Calculated properties

Crystal & Space group & Case & Method & Result & experiment \\
\hline
Hg2Zn2S3Se & Pm & - & Stillinger-Weber (force field) & frequency of the lowest Γ-point optical mode (negative values denote imaginary frequencies) 55.37 cm-1 & - \\
perovskite lanthanum rhodate & - & - & r²SCANh & theoretical direct band gap 1.73 eV; mass per unit volume 7.75 g/cc & band gap = 1.6 eV (perovskite, approximate value), density = 7.866 g/cm³ (perovskite, from unit-cell volume) \\
NaLiS & P4/nmm & - & PBEsol & formation energy from the elements -1.23 eV atom⁻¹ & - \\
CaRuO3 (calcium ruthenium trioxide) & I4/mcm & using the SrRuO3 cell parameters & PBEsol & net spin moment 0.33 μ_B/atom & - \\
AgTi & I41/amd & - & r2SCAN & mean atomic volume 17.2 Å^3/atom & AgTi (P4/mmm): volume = 17.17 Å³/atom (diffraction) \\
CaN2 & I4/mmm & (100) surface, 7.1 Å film & LDA & D(E) averaged from about 0.2 eV below to about 0.2 eV above EF 0.482 states/eV per atom & - \\
chalcopyrite cadmium silicon arsenide & I-42d & - & a calculation of effective masses (r²SCAN on HSE06's structure, without spin-orbit coupling) & minimum eigenvalue of the hole effective-mass tensor 0.18 m_e; maximum eigenvalue of the hole effective-mass tensor 0.46 m_e; separation ΔE between the top valence band and the next lower band at the hole band edge 0.27 eV; minimum CB to CB+1 separation ΔE_min around the CBM 0.32 eV; closest approach in energy of the top valence band to the next lower band around the VBM 0.20 eV; mean m* of the heavier charge carrier (r²SCAN) 0.30 m_e & - \\
BiSbSeTe2 & P21/m & isolated sheet, 1L nanosheet & PBE+D3(BJ) & cleavage energy Ecl 0.42 J/m² & - \\
InNbI8 & Cmcm & - & r²SCAN+rVV10 & mass per unit volume 4.92 g/cc; energy above the lowest-energy combination of other phases 22 meV/atom; cohesive energy per atom 2.64 eV atom⁻¹ & - \\
GdNiSb2 & P4/nmm & - & r2SCAN & maximum local moment m_max 7.10 Bohr magnetons; spontaneous magnetization 0.00 T; magnitude of the spin polarisation of the Fermi-level density of states 0.0 %; E(lowest non-FM order) − E(FM) -10 meV per magnetic atom & - \\
La2MnGe6 & Amm2 & - & r2SCAN & mean atomic volume 22.2 Å^3/atom & - \\
AlCu & P4/mmm & - & PBE & D(E) averaged from about 0.4 eV below to about 0.4 eV above EF 0.309 states/eV per atom & - \\
B2 ScCd & Pm-3m & - & PET-OMat-S (machine-learned potential) & mean atomic volume 22.3 Å^3/atom & - \\
YScInN3 & P3m1 & - & WC & theoretical energy band gap 1.13 eV & - \\
Ti3SBr7 & P3m1 & - & r²SCAN+rVV10 & maximum local moment m_max 0.77 Bohr magnetons; spontaneous magnetization 0.13 T; E(lowest non-FM order) − E(FM) 2 meV per magnetic atom & - \\
Sr4CoO5 & Pmmn & - & r2SCAN & mass per unit volume 5.14 g/cc; cohesive energy per atom 5.18 eV atom⁻¹ & - \\
Ti2AlN & P63/mmc & - & r2SCAN & electron-phonon resistivity at 300 K 18.2 μΩ cm & resistivity = 35.002 μΩ cm (MAX phase, polycrystal, conductivity of a pellet) \\
CaY2Al3Si3 & P-62m & - & r2SCAN & formation energy from the elements -0.58 eV atom⁻¹ & - \\
ScAu2 & I4/mmm & - & LDA & frequency of the lowest Γ-point optical mode (negative values denote imaginary frequencies) 103.5 cm-1 & - \\
Li2SiS3 & Imm2 & - & HSE06 & theoretical energy band gap 2.61 eV & - \\
WGaAl4 & P6322 & - & r2SCAN & formation energy from the elements -0.13 eV atom⁻¹ & - \\
KNaGeF6 & P312 & - & r2SCAN & mean atomic volume 15.9 Å^3/atom & - \\
Ag & Fm-3m & - & PBEsol & VRH shear modulus G 35.22 GPa; VRH-averaged elastic modulus E 96.08 GPa; stiffness matrix element C11 142.3 GPa; stiffness matrix element C12 105.6 GPa; stiffness matrix element C44 54.40 GPa; largest normal-mode wavenumber at the simulation cell's Brillouin-zone center 174.6 cm-1 & shear modulus = 28 GPa (fcc), Young's modulus = 82.7 GPa (isotropic), C11 = 120 GPa (fcc, single crystal, 298 K), C12 = 91.5 GPa (single crystal, 293 K, ultrasonic), C44 = 46 GPa (cubic, single crystal, 298 K) \\
Ca2Os3B5 & C2 & - & PBE & net spin moment 0.00 μ_B/atom & - \\